formula  space group  case  measured  functional  magnetization M [μB/atom]
NaLiPu2Se4  Cmcm  -  -  r²SCAN+rVV10  0.00
La2ZnSb4  P-4m2  -  -  DFT (PBEsol)  0.00
UBiTe  P4/nmm  +3% biaxial strain in (001), no Poisson relaxation  unstrained UBiTe (P4/nmm): saturation moment per atom 0.7333 μB (single crystal, along c, 2 K, VSM magnetisation against field)  HSE06 hybrid DFT  0.94
Y6Mg2C  C2/m  -  -  r2SCAN meta-GGA  0.00
Zr3Co2In7  Cmmm  -  -  r2SCAN meta-GGA  0.00
CoPd2  Immm  -  -  r2SCAN meta-GGA  0.91
TbAu2Si2(100) surface  I4/mmm  6.4 Å thick film  -  HSE06 hybrid DFT  1.27
Sb2Po2Te  C2/m  -  -  r²SCAN+rVV10  0.00
CrPt3  P63/mmc  -  CrPt3 (Pm-3m): net moment 0.63 μB/atom (from the magnetisation, on an annealed alloy)  DFT (PBEsol)  0.62
Li2RuBr6  P-31m  -  -  OFR2  0.22
Li4ReO5  P-1  -  -  r2SCAN meta-GGA  0.10
Rb4KCe3Se8  R-3m  -  -  r²SCAN+rVV10  0.06
LiTaO2  P63/mmc  -  -  r2SCAN meta-GGA  0.00
C6H6BrCuNO4  P2_1/c  -  -  r²SCAN+rVV10  0.05
SnO2  C2/m  -  -  r2SCAN meta-GGA  0.00
rock-salt LaSe  -  -  -  r²SCAN+rVV10  0.00